DFT results

[r²SCAN] orthorhombic BeGeO₃ (Cmcm): formation enthalpy = -2.08 eV/atom
[r2SCAN+U] monoclinic CuV(PO₄)₂ (P2₁/m): magnetic moment = 0.00 Bohr magnetons per atom
[r²SCAN] rhombohedral Zn₄TlP₃ (R3̄m): ε_2 at 0.5 eV excluding the intraband (Drude) term = 0.69, ε_2 at 0.75 eV excluding the intraband (Drude) term = 0.30, ε_2 at 1 eV excluding the intraband (Drude) term = 0.48, ε_2 at 1.25 eV excluding the intraband (Drude) term = 0.94, ε_2 at 1.5 eV excluding the intraband (Drude) term = 1.6, ε_2 at 2 eV excluding the intraband (Drude) term = 3.1
[r2SCAN+rVV10] amorphous Hf53Al34Sr13 oxynitride with 46% N (remark: a learned potential made the glass): mass density = 7.092 g/cc, Young's modulus = 138.002 GPa, average cation coordination = 5.260, average nearest-neighbor bond length = 2.131 angstrom, ΔE_f = -2.548 eV/atom
[r2SCAN and r2SCAN+rVV10] trigonal HgO (P3₂21): ion-clamped dielectric constant = 5.72, ionic dielectric constant = 5.30, index of refraction = 2.39, birefringence Δn = 0.256, optical reflectivity at photon energies below E_g = 0.168, α_el = 4.68 Å³ per formula unit; vs experimental value: HgO (montroydite, Pnma): refractive index 2.5 (at 589 nm), size of the birefringence 0.28 (at 671 nm, greatest minus least index, Li light)
[r2SCAN+rVV10] triclinic Li₂AgOsCl₈ (P1̄): energy above the convex hull = 42 meV atom⁻¹, crystal binding energy relative to isolated atoms = 3.26 eV/atom, ρ = 3.67 g/cc, SOC-corrected formation energy = -1.139 eV/atom
[HSE06] AgCd2GaSe4 (Cm): computed E_g (direct) = 0.67 eV; vs experimental value: AgCd2GaSe4 (Pmn21): band gap 1.7 eV (293 K, optical absorption edge)
[r²SCAN] monoclinic Y₈P₃S₄ (C2/m): elastic stiffness constant C46 = 0.3 GPa
[r²SCAN] rhombohedral SrIn₂SnO₆ (R3̄): constant-volume specific heat capacity at 298 K = 0.374 kJ/(kg K)
[PBEsol] monoclinic BiTaO₄ (Cm), (010) face, 5.9-Å-thick slab: computed VBM–CBM gap = 2.87 eV; vs experimental value: bulk BiTaO4 (phase not stated): band gap 2.7 eV
[r²SCAN] hexagonal YGaO₃ (P6₃cm): rigidity modulus = 80 GPa, Young's modulus = 208 GPa
[r2SCAN+rVV10] InTi3Se6 (P-3m1): main component V_zz of the EFG tensor at In = 8.18 ×10²¹ V/m², η_Q(In) = 0.00, magnitude of e²qQ/h at the In site = 153 MHz, frequency of the uppermost In NQR line = 25.5 MHz